First-principles data

Q: What does r2SCAN meta-GGA give for Hf2ZrC3 in Pnma, orthorhombic?
A: The G-modulus is 187 GPa, the Young's modulus is 446 GPa, the Poisson's ratio ν is 0.19, the crystal density is 10.6 g cm⁻³, the bulk modulus of elasticity is 241 GPa and the A^U is 0.01.

Q: What does r2SCAN+rVV10 give for C14H7NaO8 in P-1, triclinic?
A: The G-modulus is 10.5 GPa, the Young's modulus is 27.4 GPa, the Poisson's ratio ν is 0.30, the crystal density is 1.90 g cm⁻³, the bulk modulus of elasticity is 17.6 GPa and the A^U is 7.1.

Task: estimate the r2SCAN meta-GGA result for Au3Sn4 in C2/m, monoclinic.
Answer: G-modulus 16.9 GPa, Young's modulus 47.3 GPa, Poisson's ratio ν 0.40, crystal density 10.5 g cm⁻³, bulk modulus of elasticity 79.8 GPa and A^U 0.75

Q: What does r2SCAN meta-GGA give for KCu4Se3 in P4/mmm, tetragonal?
A: The G-modulus is 16.3 GPa, the Young's modulus is 43.7 GPa, the Poisson's ratio ν is 0.34, the crystal density is 5.67 g cm⁻³, the bulk modulus of elasticity is 45.6 GPa and the A^U is 0.75.
In the lab, it shows a shear modulus of 13 GPa (polycrystal, from ultrasonic sound velocities).

Task: estimate the r2SCAN+rVV10 result for MnInSn2S5 in P21, monoclinic.
Answer: G-modulus 9.7 GPa, Young's modulus 25.9 GPa, Poisson's ratio ν 0.33, crystal density 4.35 g cm⁻³, bulk modulus of elasticity 24.7 GPa and A^U 9.2

Q: What does r2SCAN+rVV10 give for Nb3Te4S2 in C2/m, monoclinic?
A: The G-modulus is 25.4 GPa, the Young's modulus is 61.8 GPa, the Poisson's ratio ν is 0.22, the crystal density is 6.35 g cm⁻³, the bulk modulus of elasticity is 30.4 GPa and the A^U is 2.4.

Task: estimate the r2SCAN meta-GGA result for AgRh5S8 in F-43m, cubic.
Answer: G-modulus 27.7 GPa, Young's modulus 77.0 GPa, Poisson's ratio ν 0.39, crystal density 5.88 g cm⁻³, bulk modulus of elasticity 117 GPa and A^U 0.00

Q: What does r2SCAN+rVV10 give for La10Ga5Br4 in I4/mcm?
A: The G-modulus is 20.9 GPa, the Young's modulus is 54.7 GPa, the Poisson's ratio ν is 0.31, the crystal density is 6.30 g cm⁻³, the bulk modulus of elasticity is 47.4 GPa and the A^U is 0.75.

Q: What does r2SCAN meta-GGA give for Sr2NiPtAl4 in Amm2, orthorhombic?
A: The G-modulus is 39.7 GPa, the Young's modulus is 98.2 GPa, the Poisson's ratio ν is 0.24, the crystal density is 5.15 g cm⁻³, the bulk modulus of elasticity is 59.9 GPa and the A^U is 0.69.

Q: What does r2SCAN meta-GGA give for Ba3Sb2O8 in R-3m, rhombohedral?
A: The G-modulus is 30 GPa and the Young's modulus is 79 GPa.

Task: estimate the r2SCAN+rVV10 result for C30H24Cl6N4O8Zn2 in P-1.
Answer: G-modulus 5.9 GPa, Young's modulus 15.4 GPa, Poisson's ratio ν 0.31, crystal density 1.84 g cm⁻³, bulk modulus of elasticity 12.1 GPa and A^U 11

Task: estimate the r2SCAN meta-GGA result for Ca2Pb3(AsO4)3Cl in P63/m.
Answer: G-modulus 28.0 GPa, Young's modulus 73.8 GPa, Poisson's ratio ν 0.32, crystal density 5.95 g cm⁻³, bulk modulus of elasticity 65.2 GPa and A^U 0.20
When Ca2Pb3(AsO4)3Cl (P63/m) is measured, the density is 5.82 g/cm³ (hedyphane, single crystal, specific gravity, natural mineral).

Task: estimate the r2SCAN meta-GGA result for LiSc3Ga2H4 in P4/mmm, tetragonal.
Answer: G-modulus 59 GPa and Young's modulus 143 GPa

Task: estimate the r2SCAN meta-GGA result for barium tetragermanate-type BaSi4O9 in P321, trigonal.
Answer: G-modulus 74.5 GPa, Young's modulus 186 GPa, Poisson's ratio ν 0.25, crystal density 3.98 g cm⁻³, bulk modulus of elasticity 121 GPa and A^U 0.02

Q: What does r2SCAN meta-GGA give for MoZnAl2 in I-4m2, tetragonal?
A: The G-modulus is 112 GPa and the Young's modulus is 269 GPa.

Q: What does r2SCAN+U give for VO2 in C2/m, monoclinic?
A: The G-modulus is 66.9 GPa, the Young's modulus is 177 GPa, the Poisson's ratio ν is 0.32, the crystal density is 4.15 g cm⁻³, the bulk modulus of elasticity is 155 GPa and the A^U is 1.1.
Experiment gives VO2 (monoclinic M1, P21/c) a bulk modulus of 194 GPa (single crystal, 300 K, single-crystal XRD equation of state). Experiment gives VO2 (monoclinic, P21/c) a density of 4.65 g/cm³ (X-ray density).

Q: What does DFT (PBEsol) give for LiMgCuGa in F-43m, cubic?
A: The G-modulus is 45 GPa and the Young's modulus is 110 GPa.

Task: estimate the r2SCAN meta-GGA result for CaSO3 in P21/c, monoclinic.
Answer: G-modulus 37.0 GPa, Young's modulus 94.4 GPa, Poisson's ratio ν 0.27, crystal density 3.05 g cm⁻³, bulk modulus of elasticity 65.2 GPa and A^U 0.82

Task: estimate the r2SCAN meta-GGA result for ErCo2Si2 in I4/mmm, tetragonal.
Answer: G-modulus 111 GPa and Young's modulus 271 GPa

Task: estimate the r2SCAN meta-GGA result for Li2HgSiO4 in I-42m, tetragonal.
Answer: G-modulus 43 GPa and Young's modulus 112 GPa

Task: estimate the r2SCAN meta-GGA result for LiBa3Ru2O9 in Cmcm, orthorhombic.
Answer: G-modulus 45 GPa and Young's modulus 115 GPa

Task: estimate the r2SCAN+U result for Mg2FeSbO6 in P21/m, monoclinic.
Answer: G-modulus 90.1 GPa, Young's modulus 231 GPa, Poisson's ratio ν 0.28, crystal density 5.17 g cm⁻³, bulk modulus of elasticity 178 GPa and A^U 0.11

Q: What does r2SCAN meta-GGA give for V6MoIr in Amm2?
A: The G-modulus is 74.5 GPa, the Young's modulus is 202 GPa, the Poisson's ratio ν is 0.36, the crystal density is 9.14 g cm⁻³, the bulk modulus of elasticity is 235 GPa and the A^U is 0.76.

Q: What does r2SCAN meta-GGA give for BiRuF6 in R-3, rhombohedral?
A: The G-modulus is 14.7 GPa, the Young's modulus is 36.0 GPa, the Poisson's ratio ν is 0.23, the crystal density is 5.83 g cm⁻³, the bulk modulus of elasticity is 19.3 GPa and the A^U is 6.7.

Task: estimate the r2SCAN meta-GGA result for Cu2PdF6 in C2/c.
Answer: G-modulus 12.9 GPa, Young's modulus 33.4 GPa, Poisson's ratio ν 0.29, crystal density 4.80 g cm⁻³, bulk modulus of elasticity 15.4 GPa and A^U 5.0

Task: estimate the r2SCAN meta-GGA result for ordered RuGe0.25Si0.75 in R3, rhombohedral.
Answer: G-modulus 107 GPa and Young's modulus 275 GPa

Task: estimate the r2SCAN meta-GGA result for CaSi(PO4)2 in C2/m, monoclinic.
Answer: G-modulus 75.3 GPa, Young's modulus 181 GPa, Poisson's ratio ν 0.20, crystal density 3.25 g cm⁻³, bulk modulus of elasticity 88.4 GPa and A^U 0.89

Q: What does r2SCAN meta-GGA give for Nb2Mo2AlC3 in P63/mmc, hexagonal?
A: The G-modulus is 128 GPa, the Young's modulus is 324 GPa, the Poisson's ratio ν is 0.27, the crystal density is 7.33 g cm⁻³, the bulk modulus of elasticity is 235 GPa and the A^U is 0.15.

Task: estimate the r2SCAN meta-GGA result for Ni3In2SbO8 in R-3m, rhombohedral.
Answer: G-modulus 44 GPa and Young's modulus 120 GPa

Q: What does r2SCAN meta-GGA give for Sr2CuTeO6 in I4/m, tetragonal?
A: The G-modulus is 55.0 GPa, the Young's modulus is 145 GPa, the Poisson's ratio ν is 0.32, the crystal density is 6.11 g cm⁻³, the bulk modulus of elasticity is 129 GPa and the A^U is 0.50.

Task: estimate the r2SCAN meta-GGA result for CaHfAs2 in R-3m, rhombohedral.
Answer: G-modulus 54.7 GPa, Young's modulus 133 GPa, Poisson's ratio ν 0.22, crystal density 6.72 g cm⁻³, bulk modulus of elasticity 78.5 GPa and A^U 0.54

Q: What does r2SCAN meta-GGA give for Ca2Rh in Fm-3m, cubic?
A: The G-modulus is 15.3 GPa, the Young's modulus is 41.0 GPa, the Poisson's ratio ν is 0.34, the crystal density is 3.74 g cm⁻³, the bulk modulus of elasticity is 42.9 GPa and the A^U is 4.6.